Simulation summary

Calculations on ThPbCl3F3 (P-6, No. 174) with HSE06 yield a volume of 21.6 Å³/atom.
Calculations on CsCl-type RuSc ((001) in-plane biaxial strain of -1%) with PBEsol yield a volume of 15.7 Å³/atom. In experiments on unstrained RuSc (Pm-3m), the volume is 16.43 Å³/atom (diffraction).
With r2SCAN+D4, we obtain for C3S2BrCl3 (P21/m) a volume of 24.5 Å³/atom.
With r²SCAN, we obtain for MgPb3S4 (Pm-3m) a volume of 24.9 Å³/atom.
Calculations on rocksalt barium selenide (Fm-3m, No. 225) (at 8 GPa) with MS2 yield a volume of 31.3 Å³/atom. When BaSe (Fm-3m) at ambient pressure is measured, the volume is 35.94 Å³/atom (diffraction).
Calculations on IrNaTe2 (R-3m, No. 166) with r2SCAN+rVV10 yield a volume of 25.1 Å³/atom.
Calculations on Bi4Pd3La3 (I-43d, No. 220) with r²SCAN yield a volume of 26.7 Å³/atom.
With r2SCAN+U, we obtain for fresnoite-type V3Cs2O8 a volume of 18.6 Å³/atom. Experiment gives it a volume of 18.47 Å³/atom (294 K, diffraction).
Calculations on Al2RbF7 (P2/m, No. 10) with PBE0 yield a volume of 14.9 Å³/atom.
With PW91, we obtain for löllingite-type ruthenium diarsenide a volume of 17.2 Å³/atom. Measurements on RuAs2 (Pnnm) find a volume of 16.61 Å³/atom (diffraction).
With PBE, we obtain for lithium fluoride (Fm-3m, No. 225) (under uniaxial strain of +3% in the [001] direction) a volume of 8.6 Å³/atom. In experiments on unstrained LiF (Fm-3m), the volume is 8.17 Å³/atom (diffraction).
With PBE, we obtain for L12 YPt3 (Pm-3m) (+2% biaxial strain in the (001) plane) a volume of 17.8 Å³/atom. Experimentally, unstrained YPt3 (Pm-3m) has a volume of 16.84 Å³/atom (diffraction).
Calculations on AlNaP8 (C2, No. 5) with r2SCAN+rVV10 yield a volume of 19.2 Å³/atom.
With PET-OMat-S (machine-learned potential), we obtain for AgCuIrRu (P4mm, No. 99) a volume of 14.6 Å³/atom.
With r2SCAN+rVV10, we obtain for TlNa4I3Br2 (C2/m, No. 12) a volume of 32.4 Å³/atom.
With r²SCAN, we obtain for β-Sn (I41/amd) (at 4 GPa) a volume of 25.9 Å³/atom. In the lab, Sn (I41/amd) at ambient pressure shows a volume of 27.06 Å³/atom (298 K, diffraction).
With PBEsol, we obtain for zinc-blende BeSe (F-43m) (+1.5% uniaxial strain along [111]) a volume of 17.1 Å³/atom.
Calculations on BaFe2Se4 (I4/m) with r²SCAN yield a volume of 26.1 Å³/atom.
Calculations on Ti4LiK3O10 (Cm, No. 8) with r2SCAN+rVV10 yield a volume of 13.3 Å³/atom.
With r2SCAN+rVV10, we obtain for PdAg2F6 (P-31m, No. 162) a volume of 13.9 Å³/atom.
Calculations on CuMo3 (Pm-3m, No. 221) with LDA yield a volume of 14.0 Å³/atom.
Calculations on CaPoF6 (P1) with r²SCAN yield a volume of 15.0 Å³/atom.
Calculations on NbTlO4 (P2/c, No. 13) with r2SCAN+rVV10 yield a volume of 12.7 Å³/atom.
With r2SCAN+rVV10, we obtain for Bi2Au3K3 (R-3m, No. 166) a volume of 30.0 Å³/atom.
With PBEsol+D3(BJ), we obtain for hexagonal close-packed zinc a volume of 13.4 Å³/atom. In experiments on it, the volume is 15.21 Å³/atom (diffraction).
With CHGNet 0.3.0 (machine-learned potential), we obtain for cubic perovskite LAO a volume of 11.1 Å³/atom. As measured, it has a volume of 11.08 Å³/atom (diffraction).
Calculations on U4O4Te3 (I4/mmm, No. 139) with r²SCAN yield a volume of 21.2 Å³/atom.
Calculations on In2Lu4Se7 (Cmmm, No. 65) with r2SCAN+rVV10 yield a volume of 27.9 Å³/atom.
Calculations on bcc niobium metal ((001) in-plane biaxial strain of +0.75%) with EAM (force field) yield a volume of 18.2 Å³/atom. Measurements on unstrained Nb (Im-3m) find a volume of 18.07 Å³/atom (diffraction).
Calculations on KSnF5 (P4/mmm) with r²SCAN yield a volume of 18.2 Å³/atom.
Calculations on Mo3Ta (P4/mmm, No. 123) with PBE yield a volume of 16.3 Å³/atom.
Calculations on BiCaO2Cl (P21/m, No. 11) with HSE06 yield a volume of 20.0 Å³/atom.